Simulation summary

crystal & space group & case & theory & remark & result & measured \\
\hline
tetragonal Pd9Y2La & P4/mmm & - & DFT-r2SCAN & - & occupation n_4d per Pd atom 9.3; EF-referenced center of mass of the occupied Pd 4d partial DOS -2.60 eV & - \\
rhombohedral Y2SbTe (11-20) surface & R-3m & 4.3 Å film & DFT-r2SCAN & - & surface energy 0.9 J/m² & - \\
Nb3V4Sn2 & P-3m1 & - & DFT-r2SCAN & - & 450 nm reflectance 59 %; 550 nm reflectance 55 %; 633 nm reflectance 54 %; 650 nm reflectance 53 % & - \\
tetragonal Pd4SrSi4 & P42/nmc & - & DFT-r2SCAN & - & distance between nearest silicon atoms 2.33 Å; shortest Pd–Si distance 2.46 Å; shortest Sr–Si distance 3.33 Å & - \\
MnSb(10-10) on top of PrPt2(100) & - & - & r2SCAN+rVV10 & - & work of separation per unit area 2.31 J/m²; shortest nearest-neighbour distance across the interface 2.57 Å; Φ(film) − Φ(substrate) 1.08 eV & - \\
hexagonal ordered ZrZnIn0.5Ga0.5 & P-6m2 & - & DFT-r2SCAN & - & average interband ε₂ between 800 and 2500 nm 26 & - \\
trigonal SnPb2STe2 & P3m1 & - & GW (G0W0 from r2SCAN) & - & calculated maximum bandgap in the neighbourhood of the Fermi energy 0.794 eV; calculated E_gap (HOMO-LUMO) 0.794 eV & - \\
CuMn2O5 & C2/c & - & r2SCAN+U & - & bulk modulus B0 193 GPa & - \\
cubic ZnCdPdSc & F-43m & on the lattice of ScPdAuZn & DFT-HSE06 & - & calculated energy gap 0.0 eV & - \\
trigonal MoCs2I6 & P-3m1 & - & PBEsol+U & - & density of states within about 0.2 eV of the Fermi energy 0.515 states/eV per atom; spin polarisation in the vicinity of the Fermi level 99.98 %; largest atomic spin magnetic moment 1.532 μ_B & - \\
P-6m2 MoP(10-11) on P63/mmc Co(0001) & - & - & r2SCAN+rVV10 & - & work of separation per unit area 4.16 J/m²; shortest nearest-neighbour distance across the interface 2.34 Å; Φ(film) − Φ(substrate) -0.778 eV & - \\
orthorhombic bismuth selenoiodide & Pnma & free carriers (electrons) & r2SCAN+SOC & The undoped crystal's own electrons and holes change the coefficient by 10 μV/K or more up to 10¹⁸ per cm³ at 900 K, and the second set's often at heavier doping and lower temperature too. Those values hang on the gap, and on giving electrons and holes the same relaxation time. r2SCAN usually makes a gap too narrow. HSE06 gives these bands a gap of 1.39 eV & thermopower S with 1e+18 carriers/cm³ at 600 K -632 μV K⁻¹; thermopower S with 1e+19 carriers/cm³ at 600 K -434 μV K⁻¹; thermopower S with 1e+20 carriers/cm³ at 600 K -235 μV K⁻¹; thermopower S with 1e+21 carriers/cm³ at 600 K -48 μV K⁻¹ & - \\
monoclinic PbZr2GeS6Se2 & Cm & +0.5% biaxial strain in the (100) plane & rVV10 & - & lowest zone-center optical phonon frequency (negative if imaginary) 26.20 cm⁻¹ & - \\
orthorhombic carbon dioxide & Pnma & at 1 GPa & PBEsol+D3(BJ) & - & V/N 13 A^3/atom & CO2 (Pa-3) at ambient pressure: volume = 14.82 Å³/atom (150 K, diffraction) \\
monoclinic Al3Zn2Ag7 & P2/m & - & DFT-r2SCAN & - & plasma frequency ωp 6.24 eV; root-mean-square Fermi velocity 9.48 ×10⁵ m/s; ρλ 13.1 ×10⁻¹⁶ Ω m²; lowest Drude plasma frequency 6.04 eV; maximum plasma frequency 6.42 eV; ρλ product along the best axis 11.4 ×10⁻¹⁶ Ω m² & - \\
monoclinic As4SOSe4 & Cm & - & DFT (LDA) & - & effective mass of electrons 0.20 m_e & - \\
orthorhombic BiPtSr & Pnma & - & r2SCAN+rVV10 & - & EFG tensor eigenvalue Vzz for Sr 0.73 ×10²¹ V/m²; EFG asymmetry parameter η at the Sr site 0.14; abs(CQ) for Sr 5.36 MHz; frequency of the uppermost Sr NQR line 0.892 MHz; EFG tensor eigenvalue Vzz for Bi 20.3 ×10²¹ V/m²; EFG asymmetry parameter η at the Bi site 0.29 & - \\
orthorhombic SnTiLi8O8 & Amm2 & - & DD-RSH-CAM & - & calculated lowest direct bandgap 7.203 eV & - \\
orthorhombic W2V2CN3 & Pmm2 & - & r2SCAN+SOC & - & density of states within about 0.2 eV of the Fermi energy 0.287 states/eV per atom & - \\
tetragonal Ga4Ti2Sc & I4/mmm & - & DFT-r2SCAN & - & average Bader volume per Sc atom 12.2 Å³; average Bader volume per Ti atom 11.8 Å³; average Bader volume per Ga atom 20.5 Å³ & - \\
film of MoIr3 on Si(111) & - & - & r2SCAN with HSE06 band edges & this method failed its lab check & n-type SBH 0.71 eV; p-type SBH 0.41 eV & - \\
Tl2HgReCl8 & P-1 & - & r2SCAN+rVV10 & - & EFG tensor eigenvalue Vzz for Tl -3.54 ×10²¹ V/m²; EFG asymmetry parameter η at the Tl site 0.81; EFG tensor eigenvalue Vzz for Re 2.31 ×10²¹ V/m²; abs(CQ) for Re 108 MHz; frequency of the uppermost Re NQR line 29.4 MHz & - \\
monoclinic Ac2PrCs3Te6 & C2/m & - & r2SCAN+rVV10 & 4f levels left out & energy above the convex hull 3 meV/atom; crystallographic density Dx 5.50 g/cm3; formation energy E_f calculated with spin–orbit coupling (SOC) -1.726 eV/atom & - \\
cubic ordered RbMg0.5Hg0.5F3 & Fm-3m & - & DFT-r2SCAN & - & energy above the convex hull 0.0 meV/atom; cohesive energy (E_coh) 3.76 eV/atom; crystallographic density Dx 5.40 g/cm3; formation energy E_f calculated with spin–orbit coupling (SOC) -2.858 eV/atom & - \\
tetragonal Cu2BiAgF8 & I422 & - & r2SCAN+U & - & largest spin magnetic moment in an atom-centered sphere 0.78 μ_B; stabilization energy of the best altermagnetic state over the best competing magnetic state -1.3 meV per magnetic atom & - \\
rhombohedral CuPt2Ni & R-3m & - & DFT-r2SCAN & - & average interband ε₂ between 800 and 2500 nm 42 & - \\
monoclinic ordered ZnTe0.5Se0.5 & Cm & Te/Zn site exchange, charge: 0 & r2SCAN+rVV10 & - & formation energy of a close antisite pair 4.72 eV & - \\
tetragonal GaRhNi2 & P4/mmm & - & DFT-r2SCAN & - & bulk modulus B0 204 GPa & - \\
monoclinic ordered Mg0.5Cd0.25Hg0.25Se & Pm & +1.5% biaxial strain in the (100) plane, other dimensions held & DFT-PBEsol & - & calculated lowest direct bandgap 0.834 eV & - \\
Li2CuBr2Cl & Cmc21 & - & DFT-r2SCAN & - & V/N 23 A^3/atom & - \\
tetragonal In4AuAg15 & P4/mmm & - & DFT-r2SCAN & - & distance between nearest silver atoms 2.90 Å; shortest Ag–Au distance 2.90 Å; shortest Ag–In distance 2.94 Å & - \\
tetragonal ordered Hf0.5Ti0.5Pd7 & P4/mmm & - & DFT-r2SCAN & - & shortest Ti–Pd distance 2.73 Å; distance between nearest palladium atoms 2.75 Å; shortest Hf–Pd distance 2.76 Å & - \\